Calculated properties

Mg3Ni2Sn in Fd-3m; r2SCAN; 3d-projected local density of states at the Fermi level per eV per nickel atom: 0.60; 5s-projected local density of states at the Fermi level per eV per tin atom: 0.040; 5p-projected local density of states at the Fermi level per eV per tin atom: 0.66
Sc5Ir4Au in P4/mmm, no. 123; r2SCAN; 3d-projected local density of states at the Fermi level per eV per scandium atom: 0.23; 5d-projected local density of states at the Fermi level per eV per iridium atom: 0.14; 5d-projected local density of states at the Fermi level per eV per gold atom: 0.084
CuAuTe in C2/m, no. 12; r²SCAN+rVV10; C_abs/V of a small sphere in water (400–700 nm): 13 μm²/μm³; C_abs/V of a small sphere in water (700–1350 nm): 5.9 μm²/μm³
BiCo4O8 in C2/m, no. 12; r²SCAN+U; Bi 6s orbital occupancy per atom: 1.8; Bi 6s-band center vs. VBM (occupied states): -9.27 eV; Bi 6p orbital occupancy per atom: 1.1; Bi 6p-band center vs. VBM (occupied states): -4.91 eV; Co 3d orbital occupancy per atom: 7.1; Co 3d-band center vs. VBM (occupied states): -2.86 eV
CoBiSb in Pmn21, no. 31; r2SCAN; average Bader volume per Co atom: 13.8 Å³; average Bader volume per Bi atom: 26.0 Å³; average Bader volume per Sb atom: 24.6 Å³
BaSrMgSi2O7 in P21, no. 4; r2SCAN; shear modulus: 45.6 GPa; E-modulus: 117 GPa; Poisson ratio: 0.29; crystallographic density Dx: 3.98 g/cm³; bulk modulus B: 91.7 GPa; universal elastic anisotropy (AU): 0.07
CoNiCu in P4mm, neutral Cu-on-Co antisite (next to 4 Co, 4 Cu and 4 Ni), 54-atom cell; r2SCAN; density of states within about 0.4 eV of the Fermi energy: 0.848 states/eV per atom; degree of spin polarisation around EF: -64.27 %; net spin magnetisation per cell: 43.03 μ_B; maximum spin magnetic moment on a single atom: 1.987 μ_B
ZnHg3Te4 in R3m; r2SCAN (remark: without LO-TO splitting); highest phonon wavenumber at q = 0 (without LO–TO splitting): 176 1/cm
Ca4In in I4/m, no. 87; PET-OMAD-S (machine-learned potential); second-order elastic constant C11: -19.09 GPa; second-order elastic constant C12: 41.34 GPa; second-order elastic constant C13: 12.14 GPa; second-order elastic constant C33: 34.51 GPa; second-order elastic constant C44: 15.21 GPa
RbCuMnTe2 in I-4m2, no. 119, at 300 K; r²SCAN+rVV10; size of cubic forces relative to harmonic forces in per cent for classical thermal motion: 26; percentage share of four-phonon interactions in the scattering of heat-conducting phonons: 21; wave-like tunneling share of κL in percent: 6
GeSi3 in R-3, no. 148, +1% uniaxial strain along [0001], other dimensions held; GFN1-xTB (tight binding); density of states within about 0.2 eV of the Fermi energy: 0.135 states/eV per atom; strain energy per atom: 0.838 meV/atom; uniaxial stress σ (positive in tension): 1.337 GPa
Zr0.95Ti0.05O2 in P21/c, no. 14, random alloy; r2SCAN; average volume per atom: 11.7 Å³/atom
P63/mmc Ti2AlN(0001) on I-42d AgGaS2(103); r²SCAN+rVV10 (remark: this method failed a lab check: work of separation); work of separation (WoS): 3.44 J/m2
Y3Ge5 (011) [Fdd2]/ZnSnP2 (100) [I-42d]; r²SCAN+rVV10; smallest cross-interface atomic separation: 2.29 Å; interface dipole Δ: -0.376 eV
Zn2SnSiAs4 in I-4, no. 82; G0W0 with spin-orbit coupling; theoretical VBM–CBM gap: 1.39 eV
CePtSi2 in Cmcm, no. 63; r2SCAN; maximum sphere-projected spin moment: 0.87 μ_B [measured: ordered moment = 0.45 μB (CeNiGe2-type orthorhombic, powder, for Ce, 0.3 K, neutron diffraction)]